DFT results

Within TPSS, Pt5Au [P4/mmm] (at 10 GPa) is found to have a theoretical band gap of 0.00 eV. Within HSE06, AgBa2O6Os [I4/m] is found to have a theoretical band gap of 1.22 eV. Ge2NiPtTi2 [R3m] (+2% uniaxial strain along [0001]) was studied in HSE06, where its theoretical band gap equals 1.04 eV. Within r2SCAN, Fe3S [I-4] is found to have a theoretical band gap of 0.00 eV. Ba2LaO6Sb [Fm-3m] was studied in HSE06, where its theoretical band gap equals 5.91 eV. AsLiMn [P4/nmm] was studied in HSE06 (remark: not the ground state), where its theoretical band gap equals 0.00 eV. Within GW (G₀W₀@PBE), carbon diselenide [Pa-3] (at 1 GPa) is found to have a theoretical band gap of 3.84 eV. Within r2SCAN, AuW3 [Pm-3n] is found to have a theoretical band gap of 0.00 eV. Within HSE06, Br3FLi4 [Pmn21] is found to have a theoretical band gap of 5.96 eV. Within HSE06, Sr6N3H2Br [P-3m1] is found to have a theoretical band gap of 2.82 eV. Within r2SCAN, BiNiTe [P213] is found to have a theoretical band gap of 0.00 eV. Within HSE06, BaGe2YZn2 [P-3m1] is found to have a theoretical band gap of 0.00 eV. Mg2O3Zn [I4/mmm] was studied in PBEsol0, where its theoretical band gap equals 5.06 eV. Within LDA, strontium monoaluminate [P21] is found to have a theoretical band gap of 4.34 eV. Measurements on it find an optical gap of 6.5 eV (onset of fundamental absorption in VUV spectra). Within HSE06, BaCl4Fr2 [I4/mmm] is found to have a theoretical band gap of 5.62 eV. Within HSE06, the (11-20) face of MoNTa [R3m] (5.9 Å film) is found to have a theoretical band gap of 0.00 eV. CS2 [P42/mnm] (at 1.5 GPa) was studied in r2SCAN0, where its theoretical band gap equals 4.18 eV. Within HSE06, BiPtSb [P213] is found to have a theoretical band gap of 0.00 eV. The (001) surface of YFeAl4 [Pmma] (13.3 Å film) was studied in mBEEF, where its theoretical band gap equals 0.00 eV. Within r2SCAN, sigma-phase AlTa2 (+1% uniaxial strain along [100], other dimensions held) is found to have a theoretical band gap of 0.00 eV. As measured, unstrained AlTa2 (P42/mnm) has a band gap of 0 eV (metallic, no gap). Within HSE06, Cu3AsS4 [P-43m] (+2% biaxial strain in the (111) plane) (remark: doubtful) is found to have a theoretical band gap of 0.35 eV. As measured, unstrained Cu3AsS4 (Pmn21) has a band gap of 1.28 eV (powder, diffuse reflectance absorption edge). Within r2SCAN, AgPSr [P-6m2] is found to have a theoretical band gap of 0.00 eV. Fe2O9RuSr3 [P4/mmm] was studied in r2SCAN, where its theoretical band gap equals 0.00 eV. NbPdTi2 [Fm-3m] was studied in HISS+SOC, where its theoretical band gap equals 0.00 eV. cubic vacancy-ordered double perovskite rubidium hexaiodostannate(IV) was studied in r2SCAN+rVV10, where its theoretical band gap equals 0.18 eV. Within HSE06, barium gadolinium tantalum oxide [Fm-3m] is found to have a theoretical band gap of 4.90 eV. C14H16CuF6N8O6S2 [P-1] was studied in r2SCAN+rVV10, where its theoretical band gap equals 2.04 eV. Within HSE06, In8IrO8 [Fm-3m] is found to have a theoretical band gap of 0.00 eV. Within HSE06, WMo2O8 [P-3m1] is found to have a theoretical band gap of 0.00 eV. Within PBEsol, Co4GeHfZn2 [P4/mmm] is found to have a theoretical band gap of 0.00 eV. Within HSE06, BaMn4P4Y [P4/mmm] is found to have a theoretical band gap of 0.00 eV. NiPt2 [I4/mmm] was studied in PBEsol, where its theoretical band gap equals 0.00 eV.